Simulation summary

Task: estimate the r2SCAN meta-GGA result for orthorhombic YPdGa2 (No. 63) (remark: metallic, and in good metals electrons carry most of the heat).
Answer: carrier thermal conductivity at 300 K according to the Wiedemann–Franz law 32 W m⁻¹ K⁻¹, Pugh ratio (K/G) 1.93, speed of sound (longitudinal) 4.88 km/s, transverse elastic wave velocity vt 2.70 km/s, average sound velocity 3.01 km/s, TD 340 K and minimum phonon thermal conductivity 0.82 W m⁻¹ K⁻¹

Task: estimate the r2SCAN meta-GGA result for trigonal Mg3Ir2ZnSi2 (No. 156) (remark: metallic, and in good metals electrons carry most of the heat).
Answer: carrier thermal conductivity at 300 K according to the Wiedemann–Franz law 76 W m⁻¹ K⁻¹, Pugh ratio (K/G) 1.65, speed of sound (longitudinal) 5.53 km/s, transverse elastic wave velocity vt 3.21 km/s, average sound velocity 3.56 km/s, TD 420 K and minimum phonon thermal conductivity 1.0 W m⁻¹ K⁻¹

Q: What does r2SCAN meta-GGA give for Th3P4-type La3S4 (remark: metallic, and in good metals electrons carry most of the heat)?
A: The carrier thermal conductivity at 300 K according to the Wiedemann–Franz law is 2.1 W m⁻¹ K⁻¹, the Pugh ratio (K/G) is 2.98, the speed of sound (longitudinal) is 4.60 km/s, the transverse elastic wave velocity vt is 2.22 km/s, the average sound velocity is 2.49 km/s, the TD is 257 K and the minimum phonon thermal conductivity is 0.60 W m⁻¹ K⁻¹.
In experiments on it, the Debye temperature is 227 K (calorimetric, low-temperature heat capacity).

Task: estimate the r2SCAN meta-GGA result for hexagonal CaNi3Ga2 (No. 191) (remark: metallic, and in good metals electrons carry most of the heat).
Answer: carrier thermal conductivity at 300 K according to the Wiedemann–Franz law 67 W m⁻¹ K⁻¹, Pugh ratio (K/G) 1.76, speed of sound (longitudinal) 5.65 km/s, transverse elastic wave velocity vt 3.21 km/s, average sound velocity 3.57 km/s, TD 433 K and minimum phonon thermal conductivity 1.1 W m⁻¹ K⁻¹

Task: estimate the r2SCAN meta-GGA result for trigonal PdAuIn2 (No. 164) (remark: metallic, and in good metals electrons carry most of the heat).
Answer: carrier thermal conductivity at 300 K according to the Wiedemann–Franz law 83 W m⁻¹ K⁻¹, Pugh ratio (K/G) 7.32, speed of sound (longitudinal) 3.28 km/s, transverse elastic wave velocity vt 1.12 km/s, average sound velocity 1.27 km/s, TD 136 K and minimum phonon thermal conductivity 0.40 W m⁻¹ K⁻¹

Task: estimate the r2SCAN meta-GGA result for tetragonal Cu2Sn (No. 129) (remark: metallic, and in good metals electrons carry most of the heat).
Answer: carrier thermal conductivity at 300 K according to the Wiedemann–Franz law 120 W m⁻¹ K⁻¹, Pugh ratio (K/G) 2.72, speed of sound (longitudinal) 4.24 km/s, transverse elastic wave velocity vt 2.11 km/s, average sound velocity 2.36 km/s, TD 281 K and minimum phonon thermal conductivity 0.75 W m⁻¹ K⁻¹

Q: What does r2SCAN meta-GGA give for orthorhombic CoGe2 (No. 64) (remark: metallic, and in good metals electrons carry most of the heat)?
A: The carrier thermal conductivity at 300 K according to the Wiedemann–Franz law is 40 W m⁻¹ K⁻¹, the Pugh ratio (K/G) is 1.86, the speed of sound (longitudinal) is 5.59 km/s, the transverse elastic wave velocity vt is 3.13 km/s, the average sound velocity is 3.48 km/s, the TD is 429 K and the minimum phonon thermal conductivity is 1.1 W m⁻¹ K⁻¹.

Task: estimate the r2SCAN meta-GGA result for tetragonal V3Mo5 (No. 123) (remark: metallic, and in good metals electrons carry most of the heat).
Answer: carrier thermal conductivity at 300 K according to the Wiedemann–Franz law 130 W m⁻¹ K⁻¹, Pugh ratio (K/G) 2.69, speed of sound (longitudinal) 6.42 km/s, transverse elastic wave velocity vt 3.20 km/s, average sound velocity 3.59 km/s, TD 437 K and minimum phonon thermal conductivity 1.2 W m⁻¹ K⁻¹

Task: estimate the r2SCAN meta-GGA result for cubic ScMgPdCu (No. 216) (remark: metallic, and in good metals electrons carry most of the heat).
Answer: carrier thermal conductivity at 300 K according to the Wiedemann–Franz law 62 W m⁻¹ K⁻¹, Pugh ratio (K/G) 2.74, speed of sound (longitudinal) 4.95 km/s, transverse elastic wave velocity vt 2.45 km/s, average sound velocity 2.75 km/s, TD 322 K and minimum phonon thermal conductivity 0.85 W m⁻¹ K⁻¹

Q: What does r2SCAN meta-GGA give for cubic LaYIr4 (No. 216) (remark: metallic, and in good metals electrons carry most of the heat)?
A: The carrier thermal conductivity at 300 K according to the Wiedemann–Franz law is 9.4 W m⁻¹ K⁻¹, the Pugh ratio (K/G) is 2.61, the speed of sound (longitudinal) is 4.48 km/s, the transverse elastic wave velocity vt is 2.26 km/s, the average sound velocity is 2.53 km/s, the TD is 285 K and the minimum phonon thermal conductivity is 0.72 W m⁻¹ K⁻¹.

Task: estimate the r2SCAN meta-GGA result for hexagonal Ta4ZnGeC2 (No. 187) (remark: metallic, and in good metals electrons carry most of the heat).
Answer: carrier thermal conductivity at 300 K according to the Wiedemann–Franz law 12 W m⁻¹ K⁻¹, Pugh ratio (K/G) 2.09, speed of sound (longitudinal) 5.05 km/s, transverse elastic wave velocity vt 2.73 km/s, average sound velocity 3.05 km/s, TD 375 K and minimum phonon thermal conductivity 1.0 W m⁻¹ K⁻¹

Task: estimate the r2SCAN meta-GGA result for rhombohedral AgZnAl2 (No. 166) (remark: metallic, and in good metals electrons carry most of the heat).
Answer: carrier thermal conductivity at 300 K according to the Wiedemann–Franz law 92 W m⁻¹ K⁻¹, Pugh ratio (K/G) 2.61, speed of sound (longitudinal) 4.92 km/s, transverse elastic wave velocity vt 2.48 km/s, average sound velocity 2.78 km/s, TD 329 K and minimum phonon thermal conductivity 0.87 W m⁻¹ K⁻¹

Q: What does r2SCAN meta-GGA give for trigonal Ca3YAl8 (No. 156) (remark: metallic, and in good metals electrons carry most of the heat)?
A: The carrier thermal conductivity at 300 K according to the Wiedemann–Franz law is 32 W m⁻¹ K⁻¹, the Pugh ratio (K/G) is 1.33, the speed of sound (longitudinal) is 6.84 km/s, the transverse elastic wave velocity vt is 4.19 km/s, the average sound velocity is 4.63 km/s, the TD is 500 K and the minimum phonon thermal conductivity is 1.1 W m⁻¹ K⁻¹.

Task: estimate the r2SCAN meta-GGA result for tetragonal Zr2VSi2 (No. 127) (remark: metallic, and in good metals electrons carry most of the heat).
Answer: carrier thermal conductivity at 300 K according to the Wiedemann–Franz law 34 W m⁻¹ K⁻¹, Pugh ratio (K/G) 1.46, speed of sound (longitudinal) 7.02 km/s, transverse elastic wave velocity vt 4.20 km/s, average sound velocity 4.65 km/s, TD 537 K and minimum phonon thermal conductivity 1.3 W m⁻¹ K⁻¹

Q: What does r2SCAN meta-GGA give for Co2MnSn (Fm-3m) (at 300 K) (remark: metallic, and in good metals electrons carry most of the heat; the lattice part leaves out scattering by electrons, so may be too high)?
A: The carrier thermal conductivity LσT at 300 K calculated with PBEsol is 90 W m⁻¹ K⁻¹, the κL is 19 W m⁻¹ K⁻¹, the isotope-pure lattice thermal conductivity (LTC) is 20 W m⁻¹ K⁻¹, the phonon thermal conductivity for a grain size of 100 nm is 14 W m⁻¹ K⁻¹, the lattice heat diffusivity is 6.7 mm²/s, the CV is 2.91 MJ/(m³ K) and the Cv-weighted anharmonic phonon linewidth as % of frequency is 0.48.

Task: estimate the r2SCAN meta-GGA result for W3Mo (Immm) (remark: metallic, and in good metals electrons carry most of the heat).
Answer: carrier thermal conductivity at 300 K according to the Wiedemann–Franz law 140 W m⁻¹ K⁻¹, Pugh ratio (K/G) 2.02, speed of sound (longitudinal) 5.50 km/s, transverse elastic wave velocity vt 3.00 km/s, average sound velocity 3.34 km/s, TD 396 K and minimum phonon thermal conductivity 1.0 W m⁻¹ K⁻¹

Q: What does r2SCAN meta-GGA give for hexagonal Cu3Ga (No. 194) (remark: metallic, and in good metals electrons carry most of the heat)?
A: The carrier thermal conductivity at 300 K according to the Wiedemann–Franz law is 150 W m⁻¹ K⁻¹, the Pugh ratio (K/G) is 2.90, the speed of sound (longitudinal) is 4.95 km/s, the transverse elastic wave velocity vt is 2.41 km/s, the average sound velocity is 2.70 km/s, the TD is 350 K and the minimum phonon thermal conductivity is 1.0 W m⁻¹ K⁻¹.

Task: estimate the r2SCAN meta-GGA result for hexagonal CaAl2Si2 (No. 194) (remark: metallic, and in good metals electrons carry most of the heat).
Answer: carrier thermal conductivity LσT at 300 K calculated with PBEsol 30 W m⁻¹ K⁻¹, Pugh ratio (K/G) 1.81, speed of sound (longitudinal) 6.93 km/s, transverse elastic wave velocity vt 3.91 km/s, average sound velocity 4.35 km/s, TD 468 K and minimum phonon thermal conductivity 1.1 W m⁻¹ K⁻¹
As measured, CaAl2Si2 (CaAl2Si2 type, P-3m1) has a Debye temperature of 390 K (calorimetric, relaxation calorimetry).

Task: estimate the r2SCAN meta-GGA result for TiV3B4 (Pmm2) (remark: metallic, and in good metals electrons carry most of the heat).
Answer: carrier thermal conductivity at 300 K according to the Wiedemann–Franz law 48 W m⁻¹ K⁻¹, Pugh ratio (K/G) 1.14, speed of sound (longitudinal) 10.3 km/s, transverse elastic wave velocity vt 6.55 km/s, average sound velocity 7.20 km/s, TD 1018 K and minimum phonon thermal conductivity 2.9 W m⁻¹ K⁻¹

Q: What does r2SCAN meta-GGA give for tetragonal PdZnIn4 (No. 123) (remark: metallic, and in good metals electrons carry most of the heat)?
A: The carrier thermal conductivity at 300 K according to the Wiedemann–Franz law is 88 W m⁻¹ K⁻¹, the Pugh ratio (K/G) is 2.45, the speed of sound (longitudinal) is 3.61 km/s, the transverse elastic wave velocity vt is 1.86 km/s, the average sound velocity is 2.08 km/s, the TD is 220 K and the minimum phonon thermal conductivity is 0.51 W m⁻¹ K⁻¹.

Task: estimate the r2SCAN meta-GGA result for cubic Sc2ZnAl (No. 225) (remark: metallic, and in good metals electrons carry most of the heat).
Answer: carrier thermal conductivity at 300 K according to the Wiedemann–Franz law 35 W m⁻¹ K⁻¹, Pugh ratio (K/G) 1.58, speed of sound (longitudinal) 6.16 km/s, transverse elastic wave velocity vt 3.61 km/s, average sound velocity 4.00 km/s, TD 447 K and minimum phonon thermal conductivity 1.0 W m⁻¹ K⁻¹

Q: What does r2SCAN meta-GGA give for monoclinic Nb2VSe4 (No. 12) (remark: metallic, and in good metals electrons carry most of the heat)?
A: The carrier thermal conductivity LσT at 300 K calculated with PBEsol is 2.8 W m⁻¹ K⁻¹, the Pugh ratio (K/G) is 1.53, the speed of sound (longitudinal) is 4.93 km/s, the transverse elastic wave velocity vt is 2.91 km/s, the average sound velocity is 3.23 km/s, the TD is 354 K and the minimum phonon thermal conductivity is 0.81 W m⁻¹ K⁻¹.

Task: estimate the r2SCAN meta-GGA result for WGe2 (Pnma) (at 300 K) (remark: metallic, and in good metals electrons carry most of the heat; the lattice part leaves out scattering by electrons, so may be too high).
Answer: carrier thermal conductivity at 300 K according to the Wiedemann–Franz law 20 W m⁻¹ K⁻¹, κL along a 14 W m⁻¹ K⁻¹, LTC along the b-axis 20 W m⁻¹ K⁻¹ and c-axis lattice thermal conductivity 17 W m⁻¹ K⁻¹

Q: What does r2SCAN meta-GGA give for tetragonal Sc3Ir2In (No. 123) (remark: metallic, and in good metals electrons carry most of the heat)?
A: The carrier thermal conductivity at 300 K according to the Wiedemann–Franz law is 39 W m⁻¹ K⁻¹, the Pugh ratio (K/G) is 1.77, the speed of sound (longitudinal) is 4.59 km/s, the transverse elastic wave velocity vt is 2.60 km/s, the average sound velocity is 2.90 km/s, the TD is 325 K and the minimum phonon thermal conductivity is 0.77 W m⁻¹ K⁻¹.

Task: estimate the r2SCAN meta-GGA result for tetragonal ScPd6Sb (No. 123) (remark: metallic, and in good metals electrons carry most of the heat).
Answer: carrier thermal conductivity at 300 K according to the Wiedemann–Franz law 21 W m⁻¹ K⁻¹, Pugh ratio (K/G) 2.82, speed of sound (longitudinal) 4.77 km/s, transverse elastic wave velocity vt 2.34 km/s, average sound velocity 2.63 km/s, TD 311 K and minimum phonon thermal conductivity 0.83 W m⁻¹ K⁻¹

Q: What does r2SCAN meta-GGA give for Sc2VCo3 (R-3m) (remark: metallic, and in good metals electrons carry most of the heat)?
A: The carrier thermal conductivity at 300 K according to the Wiedemann–Franz law is 42 W m⁻¹ K⁻¹, the Pugh ratio (K/G) is 2.47, the speed of sound (longitudinal) is 6.25 km/s, the transverse elastic wave velocity vt is 3.20 km/s, the average sound velocity is 3.59 km/s, the TD is 446 K and the minimum phonon thermal conductivity is 1.2 W m⁻¹ K⁻¹.

Q: What does r2SCAN meta-GGA give for hexagonal Nb2SnB (No. 194) (remark: metallic, and in good metals electrons carry most of the heat)?
A: The carrier thermal conductivity LσT at 300 K calculated with PBEsol is 39 W m⁻¹ K⁻¹, the Pugh ratio (K/G) is 1.94, the speed of sound (longitudinal) is 5.83 km/s, the transverse elastic wave velocity vt is 3.22 km/s, the average sound velocity is 3.59 km/s, the TD is 420 K and the minimum phonon thermal conductivity is 1.1 W m⁻¹ K⁻¹.